[r²SCAN+rVV10] KLi2LaI6 (R3, no. 146): first-neighbor distance r(Li–I) = 2.95 Å, first-neighbor distance r(La–I) = 3.18 Å, first-neighbor distance r(K–I) = 3.37 Å
[r²SCAN+rVV10] CaPbGeCl6 (P42nm): chlorine 3p occupation number per atom = 5.5, barycentre of the filled part of the Cl 3p band referenced to the valence band edge E_v = -2.46 eV
[DFT (r2SCAN)] PbRhTeO6 (P-31c): magnetic moment = 0.00 μB per atom
[r²SCAN+rVV10] VSbO2F6 (P-1): formation energy relative to the convex hull = 0.0 meV per atom, atomisation energy per atom = 4.43 eV/atom, density = 4.13 g/cm³, SOC-corrected formation energy = -2.550 eV/atom
[r²SCAN+rVV10] Cu2TaSe4 (P-42m, no. 111): average Bader charge of Cu = 0.39 e, average Bader charge of Ta = 1.75 e, average Bader charge of Se = -0.63 e
[hybrid DFT (HSE06)] MgZnS2 (P-4m2, no. 115), Mn-for-Mg substitution (Mn_Mg): (1+/0) defect level above the top of the valence band = 0.13 eV, donor ionization energy (1+/0) = 3.68 eV
[hybrid DFT (HSE06)] CsAgAu2Se2 (C2/m, no. 12): theoretical direct band gap = 2.954 eV, hole effective mass (harmonic mean over directions) = 0.551 m₀
[hybrid DFT (HSE06)] Bi2SnF8 (C2/m, no. 12): theoretical minimum direct band gap = 5.66 eV, theoretical E_g (with SOC) = 4.63 eV, theoretical minimum direct band gap with spin-orbit coupling = 5.00 eV
[hybrid DFT (HSE06)] MgTa2O6 (magnesium tantalate) (Pbcn, no. 60): theoretical minimum direct band gap = 5.89 eV, theoretical E_g (with SOC) = 5.78 eV, theoretical minimum direct band gap with spin-orbit coupling = 5.86 eV [experiment: MgTa2O6 (P42/mnm): band gap 4.28 eV (absorption edge in optical transmission), optical gap 4.28 eV (at an unstated temperature, from the absorption edge in transmission, on a single crystal)]
[r²SCAN+rVV10] Ag3SbSe4 (I-42m, no. 121): average Bader volume of Ag = 23.7 Å3, average Bader volume of Sb = 23.6 Å3, average Bader volume of Se = 30.6 Å3
[DFT (r2SCAN)] MgAg8Ga2 (C2/m, no. 12): electric field gradient (EFG) V_zz at magnesium nuclei = 0.23 ×10²¹ V/m², EFG asymmetry (Mg) = 0.27, Mg NQCC (absolute value) = 1.09 MHz, highest zero-field quadrupole resonance frequency of the Mg nuclei = 0.321 MHz, electric field gradient (EFG) V_zz at gallium nuclei = -2.28 ×10²¹ V/m², EFG asymmetry (Ga) = 0.33
[hybrid DFT (HSE06)] Mg3ZnO4(010) surface (Cm, no. 8), t_film = 4.9 Å: nearest-neighbor distance averaged over all atoms = 1.904 Å, distance between the top and bottom atomic planes of the slab = 3.251 Å, minimum atomic pair distance r_min = 1.872 Å